{"formula": "C9H9NO2S", "sg": "P-1", "xc": "r2SCAN+rVV10", "elastic constant (C11) [GPa]": 18.8, "elastic constant (C12) [GPa]": 15.6, "elastic constant (C13) [GPa]": 7.0, "elastic constant (C22) [GPa]": 37.6, "elastic constant (C23) [GPa]": 11.3, "elastic constant (C33) [GPa]": 16.5}
{"formula": "V3AuC2", "sg": "P63/mmc, hexagonal", "xc": "r2SCAN", "permittivity at 633 nm (ε1)": -6.6, "permittivity at 633 nm (ε2)": 24}
{"formula": "Ti2C", "sg": "Pnma, orthorhombic", "xc": "r2SCAN", "interband ε2 (3 eV)": 14, "interband ε2 (5 eV)": 8.2}
{"formula": "P3121 GeO2(10-10) on I41/amd TiO2(101)", "xc": "r2SCAN+rVV10", "work of separation [J/m²]": 1.86, "shortest distance across [Å]": 1.77, "interface dipole [eV]": -0.244}
{"formula": "FeF2", "sg": "Pbcn", "xc": "r2SCAN+U", "field gradient Vzz (Fe) [×10²¹ V/m²]": 19.6, "field gradient's asymmetry (Fe)": 0.11, "field gradient Vzz (F) [×10²¹ V/m²]": -6.59, "field gradient's asymmetry (F)": 0.57}
{"formula": "La4PNTe2", "sg": "P2/m", "xc": "HSE06", "theoretical band gap with spin-orbit coupling [eV]": 0.00}
{"formula": "Rb3UI2Cl6", "sg": "C2/m, monoclinic", "xc": "r2SCAN+U shifted to the HSE06 gap", "refractive index at long wavelengths": 1.84, "electronic permittivity": 3.37, "refractive index at 589 nm": 1.87, "birefringence at long wavelengths": 0.162, "birefringence at 589 nm": 0.124, "onset of direct absorption at 1 per μm [eV]": 1.72}
{"formula": "Y3FeGa3Sn2", "sg": "P-62m, hexagonal", "xc": "r2SCAN + spin-orbit coupling", "orbital moments (spins along c, Fe) [μB]": 0.056, "orbital moments (spins along b, Y) [μB]": -0.001}
{"formula": "Hf4AlC2Sb", "sg": "P-6m2", "xc": "r2SCAN", "energy of formation [eV/atom]": -0.79}
{"formula": "MgCo2In5", "sg": "P42/m, tetragonal", "xc": "r2SCAN", "mean Bader basin volume (Mg) [Å³]": 6.9, "mean Bader basin volume (Co) [Å³]": 16.3, "mean Bader basin volume (In) [Å³]": 24.3}
{"formula": "Ni2Rh5Ir2", "sg": "P-1, triclinic", "xc": "r2SCAN", "energy of formation [eV/atom]": 0.02}
{"formula": "LaIr2Zn2", "sg": "I4/mmm, tetragonal", "xc": "LDA", "density of states within about 0.2 eV of the Fermi level [states/eV per atom]": 0.436}
{"formula": "TiCo3B2", "sg": "P6/mmm", "xc": "r2SCAN", "energy of formation [eV/atom]": -0.37}
{"formula": "CsCdInTe3", "sg": "C2/c, monoclinic", "xc": "AM05", "volume [Å³/atom]": 40.9, "lab value": "volume 39.58 Å³/atom (293 K, diffraction)"}
{"formula": "I4/mmm Ba2ZnN2(001) deposited on P42/mnm tin dioxide (110), fit 2", "xc": "r2SCAN+rVV10", "work of separation [J/m²]": 1.28, "shortest distance across [Å]": 2.66, "interface dipole [eV]": -4.08}
{"formula": "Mn3Cu3Se8", "sg": "R-3m, rhombohedral", "case": "spins parallel", "xc": "LDA", "net moment [μB/atom]": 0.48}
{"formula": "NaPmSe2", "sg": "R-3m", "xc": "r2SCAN+rVV10", "remark": "4f levels left out", "energy above hull [meV/atom]": 0.0, "density [g/cm³]": 5.11}
{"formula": "AgHF2", "sg": "P63/mmc, hexagonal", "case": "+1.6% biaxial strain in the (0001) plane", "xc": "PBEsol", "remark": "doubtful", "hole mass (harmonic mean over directions) [m_e]": 4.742}
{"formula": "ordered GeSe0.5S0.5", "sg": "P21/m, monoclinic", "case": "(001) surface plane", "xc": "r2SCAN+rVV10", "surface ionization energy [eV]": 4.97, "lab value": "GeSe0.5S0.5 (alloy, Pnma): surface ionisation energy 5.6 eV (XPS)"}
{"formula": "calcium ferrite-type SrSc2O4", "case": "point defect Va_Sc, site 4c at 0.07 0.25 0.39, in the growth that favours it most", "xc": "r2SCAN with HSE06 band edges", "remark": "further charges may be stable", "formation energy with Fermi level at valence band top (charge +1) [eV]": 4.17, "formation energy with Fermi level at valence band top (charge 0) [eV]": 5.29, "formation energy with Fermi level at valence band top (charge -1) [eV]": 6.23, "formation energy with Fermi level at valence band top (charge -2) [eV]": 6.99, "formation energy with Fermi level at valence band top (charge -3) [eV]": 8.96}
{"formula": "LiGe3P3", "sg": "Pmc21, orthorhombic", "xc": "r2SCAN", "gap slope with pressure [meV/GPa]": -41.8, "theoretical gap slope with log volume [eV]": 1.47, "theoretical least direct gap slope with log volume [eV]": 1.85, "hydrostatic bulk modulus [GPa]": 35.1}
{"formula": "Sn2O3", "sg": "R-3, rhombohedral", "xc": "r2SCAN+rVV10 shifted to the HSE06 gap", "refractive index at long wavelengths": 2.08, "electronic permittivity": 4.31, "refractive index at 589 nm": 2.18, "birefringence at long wavelengths": 0.086, "birefringence at 589 nm": 0.097, "Abbe number": 13}
{"formula": "Mg2SeS", "sg": "P-4m2", "xc": "r2SCAN shifted to the HSE06 gap", "refractive index at 589 nm (across c)": 2.09, "refractive index at 589 nm (along c)": 2.10}
{"formula": "TlSnBi", "sg": "P3m1", "xc": "HSE06", "density of states within about 0.4 eV of the Fermi level [states/eV per atom]": 0.447}
{"formula": "CoNiP", "sg": "F-43m, cubic", "xc": "r2SCAN", "reflectance (450 nm) [%]": 44, "reflectance (550 nm) [%]": 52, "reflectance (633 nm) [%]": 57, "reflectance (650 nm) [%]": 58}
{"formula": "Ti6NiGe2", "sg": "P-62m, hexagonal", "xc": "r2SCAN", "states at the Fermi level [per eV per atom]": 0.59}
{"formula": "LaAuS2", "sg": "R-3m, rhombohedral", "xc": "HSE12", "theoretical band gap [eV]": 3.50}
{"formula": "chalcopyrite MgSnAs2", "case": "point defect O_As", "xc": "r2SCAN+rVV10 with HSE06 band edges", "zero phonon line (hole capture at charge -1) [eV]": 0.78, "relaxation energy (hole capture at charge -1) [eV]": 0.33, "mean phonon energy (hole capture at charge -1) [meV]": 21, "lower bound on the Huang Rhys factor (hole capture at charge -1)": 16.2, "classical barrier to nonradiative capture (hole capture at charge -1) [eV]": 0.15, "emission peak if radiative (hole capture at charge -1) [eV]": 0.44}
{"formula": "MgTaMoO6", "sg": "P42nm, tetragonal", "xc": "r2SCAN+U", "bulk modulus [GPa]": 195}
{"formula": "YAsSe4", "sg": "P-1, triclinic", "xc": "r2SCAN+rVV10", "elastic constant (C44) [GPa]": 7.4, "elastic constant (C55) [GPa]": 11.6, "elastic constant (C66) [GPa]": 15.9, "elastic constant (C14) [GPa]": 4.6, "elastic constant (C15) [GPa]": -7.1, "elastic constant (C16) [GPa]": -12.4}
{"formula": "Hf2BC", "sg": "Amm2", "xc": "PET-MAD-S 1.6 (machine-learned potential)", "lowest optical phonon at the zone centre (negative if imaginary) [cm⁻¹]": 156.6}
{"formula": "karrooite (MgTi2O5)", "case": "point defect Nb_Ti", "xc": "DD-RSH-CAM", "remark": "further charges may be stable", "transition level above valence band (+1/0) [eV]": 4.76}